Calculated properties

r2SCAN meta-GGA predicts that SrCu3Ga2 [P6/mmm] has an EFG Vzz (Sr) of 1.39 ×10²¹ V/m², an EFG asymmetry parameter η at the Sr site of 0.00, an absolute value of the nuclear quadrupole coupling constant of strontium of 10.3 MHz, a highest-frequency Sr NQR line of 1.71 MHz, an EFG Vzz (Cu) of 0.93 ×10²¹ V/m² and an EFG asymmetry parameter η at the Cu site of 0.35.
r2SCAN meta-GGA gives AlB2-type lutetium diboride an EFG Vzz (Lu) of 3.04 ×10²¹ V/m², an EFG asymmetry parameter η at the Lu site of 0.00, an absolute value of the nuclear quadrupole coupling constant of lutetium of 256 MHz, a highest-frequency Lu NQR line of 54.9 MHz, an EFG Vzz (B) of 0.35 ×10²¹ V/m² and an EFG asymmetry parameter η at the B site of 0.00.
r2SCAN meta-GGA predicts that tetragonal iron monoaluminide [P4/mmm, No. 123] has a mean atomic volume of 12.6 Å³ per atom. When FeAl (Pm-3m) is measured, the volume is 12.32 Å³/atom (diffraction).
r2SCAN meta-GGA predicts that amorphous Fe–Zr–B (68 at.% Fe, 6 at.% Zr and 26 at.% B) (remark: a learned potential made the glass) has a specific heat capacity in the harmonic approximation at 100 K of 0.223 J/g·K, a specific heat capacity in the harmonic approximation at 150 K of 0.322 J/g·K, a specific heat capacity in the harmonic approximation at 200 K of 0.385 J/g·K, a specific heat capacity in the harmonic approximation at 250 K of 0.426 J/g·K, a specific heat capacity in the harmonic approximation at room temperature of 0.454 J/g·K and a specific heat capacity in the harmonic approximation at 400 K of 0.486 J/g·K.
r²SCAN + spin-orbit coupling predicts that electrons in NaCaAlF6 [P321] has an absolute Seebeck coefficient S(T = 300 K) at doping level N = 1e+18 cm⁻³ of -423 uV/K, an absolute Seebeck coefficient S(T = 300 K) at doping level N = 1e+19 cm⁻³ of -231 uV/K and an absolute Seebeck coefficient S(T = 300 K) at doping level N = 1e+20 cm⁻³ of -78 uV/K.
r²SCAN+rVV10 gives K2TcI6 [P21/c] a Néel temperature of 12 K, a magnetic transition temperature (MFA) of 22 K, a paramagnetic Curie temperature θp of -53 K, an energy width of the spin-wave spectrum of 6.5 meV, a maximum spin wave speed c_max of 5.5 km s⁻¹ and a minimum spin-wave velocity of 1.2 km s⁻¹.
evGW0 predicts that monoclinic Ag2HgSnTe2S2 [C2, No. 5] has a theoretical bandgap energy of 0.55 eV.
HSE06 hybrid DFT predicts that a neutral S vacancy (site 5 of 5) in Pb5Sn2S5Se2 [Cm] (42-atom cell) has an average outward displacement of the defect's nearest neighbors of -0.102 Å and a maximum displacement of a host atom from its unrelaxed position of 0.346 Å.
r²SCAN+rVV10 gives SrHoInBr6 [P-31c] an in-plane electron effective mass m*ab of 1.5 m₀ and a c-axis electron effective mass of 0.93 m₀.
r2SCAN meta-GGA predicts that tetragonal Sr3Cd8Ge4(001) [I4/mmm, No. 139] (top layer Sr, then Ge and, on the other side, top layer Cd, then 2 Cd) has an averaged surface energy E_surf of 0.82 J m⁻² and an average tensile surface stress (τ11 + τ22)/2 of 0.4 N/m.
r2SCAN meta-GGA predicts that trigonal YSc3C2S2 [P3m1, No. 156] has an EFG Vzz (Y) of -0.81 ×10²¹ V/m² and an EFG asymmetry parameter η at the Y site of 0.00.
r²SCAN+D4 predicts that Bi6MoO9Cl6 [Pc] has an elastic shear modulus of 28 GPa and a Young modulus of 70 GPa.
r2SCAN meta-GGA predicts that monoclinic Y4SnSeS2 [P2/m, No. 10] has an EFG Vzz (Sn) of 2.79 ×10²¹ V/m², an EFG asymmetry parameter η at the Sn site of 0.35, an EFG Vzz (Se) of 4.00 ×10²¹ V/m² and an EFG asymmetry parameter η at the Se site of 0.96.
r2SCAN meta-GGA predicts that Sc6InSn [P4/mmm] has a Re εr at 633 nm wavelength of -2.3 and an Im(ε) at 633 nm of 16.
r²SCAN with HSE06 band edges predicts that aluminum replacing titanium (AlTi) in orthorhombic Ti3Sn7O20 [Cmmm, No. 65] (Wyck. 2a, frac. coords. 0 0 0) (remark: further charges may be stable) has a zero-phonon energy for electron capture at a centre of charge 0 of 2.85 eV, a lattice relaxation energy for electron capture by the 0 charge state of 1.05 eV, a mean phonon energy ħω for electron capture at q = 0 of 62 meV, a lower bound on the Huang–Rhys factor S for electron capture in charge state 0 of 16.9, a classical energy barrier to non-radiative electron capture by the defect in charge state 0 of 0.77 eV and an emission peak energy for radiative electron capture in charge state 0 of 1.80 eV.
r²SCAN+rVV10 gives triclinic Li2NpSnCl8 [P-1, No. 2] a Li–Cl nearest-neighbor distance of 2.33 Å, a Np–Cl nearest-neighbor distance of 2.58 Å and a Sn–Cl nearest-neighbor distance of 2.76 Å.
r2SCAN meta-GGA gives monoclinic ThTa2O7 [C2/m, No. 12] (at a temperature of 300 K) a median MFP of heat-carrying phonons of 6.5 nm, a median group velocity of heat-carrying phonons of 2.8 km s⁻¹ and a median τ of heat-carrying phonons of 2.3 ps.
r2SCAN meta-GGA predicts that tetragonal DyZrSb [I4/mmm, No. 139] (remark: 4f moments left out; the magnetic order is undecided) has a total magnetic moment per atom of 0.00 μB per atom.
DFT (PBEsol) gives YScGaN3 [Imm2] (at 2.5 GPa) a mean atomic volume of 11.6 Å³ per atom.
HSE06 hybrid DFT gives trigonal K2SnAs2O6 [P-3m1, No. 164] a theoretical bandgap energy of 4.18 eV.
HSE06 hybrid DFT gives monoclinic CaTiOsO6 [C2, No. 5] a theoretical direct band gap of 1.51 eV.
r2SCAN meta-GGA predicts that tetragonal MnPtCu2 [P4/mmm, No. 123] has a magnitude of the Mn spin magnetic moment with spin-orbit coupling of 4.06 μ_B, a magnitude of the Pt spin magnetic moment with spin-orbit coupling of 0.24 μ_B and a total spin magnetic moment with spin-orbit coupling of 4.66 μB per formula unit.
r2SCAN meta-GGA gives hexagonal HfRhIr [P63/mmc, No. 194] a mean atomic volume of 15.9 Å³ per atom.
r²SCAN+U+rVV10 shifted to the HSE06 gap predicts that monoclinic CsSrMnBr5 [C2/c, No. 15] has a zero-frequency electronic refractive index of 1.69, a clamped-ion dielectric permittivity ε(∞) of 2.86, a refractive index n (λ = 589 nm) of 1.72, a long-wavelength Δn of 0.017, an optical birefringence at 589 nm of 0.019 and an Abbe number Vd of 34.